Computed values

With PBEsol+SOC, we obtain for Co2NiAl3 (P4/mmm) an electronic density of states near the Fermi level (within about 0.2 eV) of 0.567 states/eV per atom. Calculations on NiPd5In2 (P4/nmm) with PBEsol+DMFT at 600 K with a fixed double counting, paramagnetic yield a DMFT-calculated electronic gap of the paramagnet of 0.0 eV. With DFT (r2SCAN), we obtain for CaLa2Rh (P63/mmc) a cohesive energy E_c of 4.27 eV per atom and a crystallographic density D_x of 4.77 g/cm³. With r²SCAN+rVV10, we obtain for MgGeP2(001) (I-42d) grown on ZnSe(100) (F-43m) (remark: not checked against measurements) a valence band offset of the film with respect to the substrate of -0.13 eV and a conduction band offset of the film with respect to the substrate of -0.22 eV. Calculations on Fr4HfTe4 (I-42m) with r²SCAN+rVV10 yield a minimum hafnium–tellurium bond distance d_min of 2.72 Å and a minimum francium–tellurium bond distance d_min of 3.92 Å. Calculations on Cm4Si3S12 (R3c) with DFT (r2SCAN) yield a formation energy per atom of -1.6 eV per atom. With r²SCAN+U, we obtain for Cs3MoF6 (Fm-3m) a minimum molybdenum–fluorine bond distance d_min of 2.06 Å and a minimum cesium–fluorine bond distance d_min of 2.78 Å. With HSE06 + spin-orbit coupling, we obtain for CaZnSbF (P4/nmm) an undoped a-axis Seebeck coefficient at 600 K of -188 μV/K and an undoped a-axis Seebeck coefficient at 900 K of -96 μV/K. Calculations on BaSrN2Cl (P-1) with DFT (r2SCAN) yield an average volume per atom of 22 Å³ per atom. Calculations on 6H-perovskite Ba3YbRu2O9 with PBEsol+U yield a static dielectric constant ε_0 of 30. With DFT (r2SCAN), we obtain for LaRhPdSnSb (P4/nmm) a magnetic moment on the rhodium atom of 0.39 μB. With EAM (force field), we obtain for the (110) surface plane of Ta5Mo4Co (P4/mmm) (4.5 Å film) a γ_surf of 2.1 J m-2. Calculations on Ag2CaPbBr6 (R3) with vdW-DF (remark: without LO-TO splitting) yield a top zone-centre optical mode of 166 cm^-1. With PET-OMAD-S (machine-learned potential), we obtain for RbLiMgSe2 (I-4m2) an elastic constant C44 of 8.49 GPa, a Poisson's ratio (Hill) of 0.257, a v_L (polycrystal) of 3.427 km s⁻¹, a S-wave velocity of the polycrystalline material of 1.959 km s⁻¹ and a Debye temperature (elastic) of 220.2 K. With r²SCAN+U shifted to the HSE06 gap, we obtain for FeO (iron(II) oxide) (C2/m) a calculated absorption onset energy minus bandgap of 1.04 eV, an E_onset (direct absorption, α = 10/μm) of 4.30 eV, a direct absorption coefficient at 589 nm of 0.00 per μm and an ideal solar conversion efficiency of a 0.5 micron thick PV cell without phonon-assisted absorption of 1.9 %. Calculations on Li3Mg2PuO6 (C2/m) with r²SCAN+U yield an average net Bader charge per Li atom of 0.90 e, an average net Bader charge per Mg atom of 1.74 e, an average net Bader charge per Pu atom of 2.49 e and an average net Bader charge per O atom of -1.45 e. Calculations on Ca4CuAg3 (Pmm2) with DFT (r2SCAN) yield a Ca 3d projected DOS at the Fermi level (states/eV per Ca atom) of 0.55, a Cu 3d projected DOS at the Fermi level (states/eV per Cu atom) of 0.054 and an Ag 4d projected DOS at the Fermi level (states/eV per Ag atom) of 0.030. Calculations on RbTl2In3F12 (R-3m) with r²SCAN shifted to the HSE06 gap yield a refractive index at 589 nm (E ⊥ c) of 1.57 and a c-axis refractive index at 589 nm of 1.61. Calculations on the point defect Ti_Ta in Ba2YTaO6 (barium yttrium tantalate) (Fm-3m) with r²SCAN with HSE06 band edges (remark: The perfect crystal gains by a distortion that a defect or a carrier set off in another calculation, so it is probably unstable at 0 K, and these numbers are for the undistorted form) yield a ZPL energy for electron capture by the 0 charge state of 4.04 eV, a lattice reorganization energy λ (e⁻ capture, initial q = 0) of 1.26 eV, a mean phonon energy ħω for electron capture at q = 0 of 54 meV, a lower limit of the Huang-Rhys parameter for electron capture at q = 0 of 23.5, a classical activation energy for non-radiative electron capture by a centre of charge 0 of 1.52 eV and an emission peak energy for radiative electron capture in charge state 0 of 2.77 eV. Calculations on Zr2TiRu3 (P4/mmm) with DFT (r2SCAN) yield an average volume per atom of 16 Å³ per atom. Calculations on Cmc21 Ge2ON2(110) on P-43m Cu3VSe4(110) with r²SCAN+rVV10 yield a work per unit area to separate the interface into two free surfaces of 0.83 J m-2, a closest atomic contact across the interface of 1.86 Å and an interfacial dipole of 1.24 eV. With DFT-PBEsol, we obtain for NiAgSn (I4/mmm) a formation energy per atom of 0.0 eV per atom. With DFT (r2SCAN), we obtain for YMoN3 (Pmc21) (at 600 K) a median phonon MFP for thermal transport of 10 nm, a median heat-carrier speed of 3.3 km s⁻¹ and a τ_median of heat-conducting phonons of 3.0 ps. With hybrid DFT (HSE06), we obtain for PbIF (P4/nmm) a calculated E_g (direct) of 2.63 eV, a calculated E_g (with SOC) of 2.23 eV and a calculated lowest direct bandgap including spin-orbit interaction of 2.23 eV. With DFT (r2SCAN), we obtain for La8PtCu2 (C2/m) a CIELAB lightness L* of 86, a CIELAB a* of -3, a b* coordinate in CIELAB colour space of 6 and a CIELAB chroma of 7. With DFT (r2SCAN), we obtain for MgPt6Ge (P4/mmm) an elastic stiffness constant C11 of 297 GPa, an elastic stiffness constant C12 of 185 GPa, an elastic stiffness constant C13 of 177 GPa, an elastic stiffness constant C33 of 303 GPa, an elastic stiffness constant C44 of 89.5 GPa and an elastic stiffness constant C66 of 102 GPa. Calculations on Sn2O3 (tin sesquioxide) (R-3) (+2.4% biaxial strain in the (0001) plane, other dimensions held) with r²SCAN+rVV10 yield a lowest q = 0 optical phonon frequency ν_opt (minus sign if imaginary) of 113.5 cm^-1. Calculations on NiZr2O5 (P21/c) with r²SCAN+U yield an average volume per atom of 11 Å³ per atom. With r²SCAN+rVV10 shifted to the HSE06 gap, we obtain for GdSbO2Br2 (P4mm) a calculated absorption onset energy minus bandgap of 0.84 eV, an E_onset (direct absorption, α = 10/μm) of 3.78 eV, a direct absorption coefficient at 589 nm of 0.00 per μm and an ideal solar conversion efficiency of a 0.5 micron thick PV cell without phonon-assisted absorption of 1.6 %. With r²SCAN+rVV10 with HSE06 band edges, we obtain for HgI2(001) (P42/nmc) grown on InGaSb2(001) (P-4m2) [zincblende (100)] a valence band offset of the film with respect to the substrate of -1.92 eV and a conduction band offset of the film with respect to the substrate of -0.26 eV. In experiments on unstrained MoTe2 (P63/mmc), the thermal conductivity is 19 W/(m K) (single crystal, in the basal plane, 300 K, beam-offset TDTR) and the thermal conductivity is 2.5 W/(m K) (single crystal, along c, 300 K, TDTR). Calculations on 2H-molybdenum ditelluride (P63/mmc) (-3% biaxial strain in the (0001) plane) with r²SCAN+rVV10 yield a lowest q = 0 optical phonon frequency ν_opt (minus sign if imaginary) of 23.92 cm^-1, an orientation-averaged phonon thermal conductivity at 300 K of 18.75 W/mK, a lattice contribution to the thermal conductivity normal to the c axis at 300 K of 26.87 W/mK, a c-axis lattice thermal conductivity at 300 K of 2.525 W/mK and an average κ_L at 300 K (isotopically pure) of 19.99 W/mK. Calculations on Ce2YTiN5 (Cmc21) with r²SCAN shifted to the HSE06 gap yield a calculated absorption onset energy minus bandgap of 0.13 eV, an E_onset (direct absorption, α = 10/μm) of 2.55 eV, a direct absorption coefficient at 589 nm of 0.00 per μm and an ideal solar conversion efficiency of a 0.5 micron thick PV cell without phonon-assisted absorption of 14.2 %.